Calculated properties

Calculations on Y2MgZn3Ga4 (space group P-4m2) with r2SCAN yield a computed band gap of 0.00 eV. Calculations on Mg(OH)F (space group Pnma) with a hybrid's calculation of manganese's light (HSE06 ΔSCF on r2SCAN+U's structure, scaled to measurement) yield a Mn²⁺ photoluminescence (PL) energy of 1.816 eV. Calculations on NaSi (space group C2/c) (T = 300 K) with r2SCAN yield a percentage ratio of third-order to harmonic forces under classical thermal sampling of 23, a 100 × τ_4ph⁻¹/τ_total⁻¹ for heat-carrying modes of 24 and a percent of lattice heat conduction due to interband phonon tunneling of 46. Calculations on DyPdGe (space group Imm2) with r2SCAN yield a Ge 4p orbital occupancy per atom of 3.1 and a centroid of the occupied Ge 4p PDOS (EF = 0) of -2.88 eV. Calculations on the C2/c Li3TaO4(001)/Fd-3m Si(100) interface with r2SCAN+rVV10 with HSE06 band edges yield a band offset VBM(Li3TaO4) − VBM(Si) of -4.42 eV and a band offset CBM(Li3TaO4) − CBM(Si) of 0.62 eV. Calculations on ZnFeRhO4 (space group Imma) with HSE06, on the structure from r2SCAN+U yield an ion-clamped dielectric constant of 5.23. With r2SCAN+U, we obtain for Ba2CaCr2O6 (space group I4/mmm) (at 300 K) an a-axis κph within one 100 nm crystallite of 5.5 W m-1 K-1, an intragranular κ_lat along the b axis (grain size 100 nm) of 5.5 W m-1 K-1 and an intragrain lattice thermal conductivity along c for a grain size of 100 nm of 1.9 W m-1 K-1. With r2SCAN+rVV10 shifted to the HSE06 gap, we obtain for Bi2CuS3 (space group P-1) a computed absorption onset energy minus bandgap of 0.60 eV, a direct absorption onset at α = 10 μm⁻¹ of 1.56 eV, a direct absorption coefficient at 589 nm of 22 per μm and an ideal solar conversion efficiency of a 0.5 micron thick PV cell without phonon-assisted absorption of 13.9 %. When the (110) surface of InP (F-43m) is measured, the surface electron affinity is 4.4 eV ((110) face, derived from the photoelectric threshold). Calculations on the (110) surface of zinc-blende InP (space group F-43m) (ending in InP over InP, from the bulk band edges) with HSE06 yield a surface electron affinity of 4.15 eV. With r2SCAN+rVV10 with HSE06 band edges, we obtain for the point defect La(Ac) in AcCl3 (space group P6_3/m) (at the chemical potential limit most favorable to the defect) (remark: further charges may be stable) a formation energy (EF = Eg/2) of 0.02 eV. With r2SCAN, we obtain for a random alloy of Ba0.9Sr0.1MoO4 (space group I41/a) a cell volume per atom of 16.5 A^3/atom. Calculations on conduction electrons in MoS2 (space group P6_3/mmc) with r2SCAN with spin–orbit coupling yield a Seebeck coefficient at 300 K and a carrier concentration of 1e+18 cm⁻³ of -613 μV K⁻¹, a Seebeck coefficient at 300 K and a carrier concentration of 1e+19 cm⁻³ of -415 μV K⁻¹, a Seebeck coefficient at 300 K and a carrier concentration of 1e+20 cm⁻³ of -221 μV K⁻¹ and a Seebeck coefficient at 300 K and a carrier concentration of 1e+21 cm⁻³ of -83 μV K⁻¹.